Calculated properties

mu-Ta7Ni6 by r2SCAN => V/N 14.2 Å^3/atom
TaTeS3 in Ama2, #40 by PBEsol => V/N 25.5 Å^3/atom
OsO2F4 in P61, +1% biaxial strain in the (0001) plane by PET-OMAD-S+D3(BJ) (machine-learned potential) => V/N 14.4 Å^3/atom
Sc3AgC in Pm-3m, #221 by r2SCAN => V/N 18.4 Å^3/atom
ScZrIn in I4mm, #107 by r2SCAN+D3(BJ) => V/N 22.5 Å^3/atom
LiBeAlSi3As6 in P21, #4 by r2SCAN => V/N 20.7 Å^3/atom
NiAs-type PtSn in P63/mmc, #194, under biaxial strain of +0.75% in the (0001) plane by HISS => V/N 20.2 Å^3/atom; vs expt.: unstrained PtSn (P63/mmc): volume 19.91 Å³/atom (diffraction)
Sr4Cu4BiSb3 in Imm2, #44 by r2SCAN+D3(BJ)-ATM => V/N 26.0 Å^3/atom
W4Ni3 in Cm by r2SCAN => V/N 13.8 Å^3/atom
Cs4PuBr6 in Cmce, #64 by r2SCAN+U => V/N 43.9 Å^3/atom
Ba5La in P4/mmm, #123 by HISS (remark: doubtful: it relaxed to a cell whose proportions differ from the given one's by over 8%) => V/N 62.8 Å^3/atom
SrIn4AgPd2 in Immm, #71 by r2SCAN+SOC => V/N 22.4 Å^3/atom
oxygen (O) in P42/mnm, #136 by HSE06+D3 (remark: doubtful: two programs disagree under rVV10) => V/N 19.1 Å^3/atom
LiNdGeO4 in Pbcn, #60 by r2SCAN => V/N 11.8 Å^3/atom; vs expt.: volume 11.72 Å³/atom (diffraction)
BaVMoO6 in C2, #5 by r2SCAN+U => V/N 14.6 Å^3/atom
CoPt3 in Pm-3m, +1% biaxial strain in the (110) plane by r2SCAN (remark: doubtful: the cells may be in different spin or electronic states, so their differences needn't come from the stated change) => V/N 14.6 Å^3/atom; vs expt.: unstrained CoPt3 (Pm-3m): volume 14.06 Å³/atom (diffraction)
K2Li3GaO4 in P21/c by r2SCAN => V/N 12.2 Å^3/atom
In4SiS3 in P2/c by PBEsol => V/N 21.5 Å^3/atom
Ir10Au22Be15 in I4/mmm, #139 by r2SCAN => V/N 13.7 Å^3/atom
Zn2MnPd2O8 in C2/m, #12 by r2SCAN => V/N 10.9 Å^3/atom
LiBi3S5 in C2/m, #12 by r2SCAN+rVV10 => V/N 23.9 Å^3/atom
SnW2O8 in C2/c, #15 by r2SCAN+U => V/N 12.6 Å^3/atom
Pd5Au4Bi in P4/mmm by r2SCAN => V/N 17.1 Å^3/atom
Ba6Au5Sn in Immm, #71 by r2SCAN => V/N 32.9 Å^3/atom